Computed values

InScSe2 [#123] | optPBE-vdW | volume 24.5 Å³ per atom
Li3BaYMg2Sb4 [P3m1] | r2SCAN | volume 26.6 Å³ per atom
K2Na2P2S6 [#12] | r2SCAN+rVV10 | volume 25.1 Å³ per atom
Pt14TiV [#44] | r2SCAN | volume 15.2 Å³ per atom
N32OTi32 [#215], spin-restricted | r2SCAN | volume 9.5 Å³ per atom
CuFr2I6Mo [#225], 1 GPa | PBE0 (remark: not the ground state) | volume 37.1 Å³ per atom
BaGeMoO5 [#15] | r2SCAN+U | volume 14.3 Å³ per atom
Ag2InY3 [#123] | HSEsol | volume 24.2 Å³ per atom
BiSbSn4 [#47] | r2SCAN+rVV10 | volume 28.5 Å³ per atom
NH4Cl·NH3 [#29] | r2SCAN+rVV10 | volume 12.5 Å³ per atom
Cu2Ta3 [#139], 4 GPa | MACE-MPA-0 (machine-learned potential) | volume 15.6 Å³ per atom
AgAlHfPd [#216], 5 GPa | HISS+SOC | volume 16.4 Å³ per atom
Co2O5Sr2 [#46] | MS2 | volume 13.0 Å³ per atom [observed: volume = 13.36 Å³/atom (diffraction)]
In2AlN3 [Cmc21] | r2SCAN | volume 13.6 Å³ per atom
Tl2VCl5F [I4mm] | r2SCAN+U+rVV10 | volume 24.3 Å³ per atom
BiCa2LaO6 [#12] | PBEsol | volume 15.0 Å³ per atom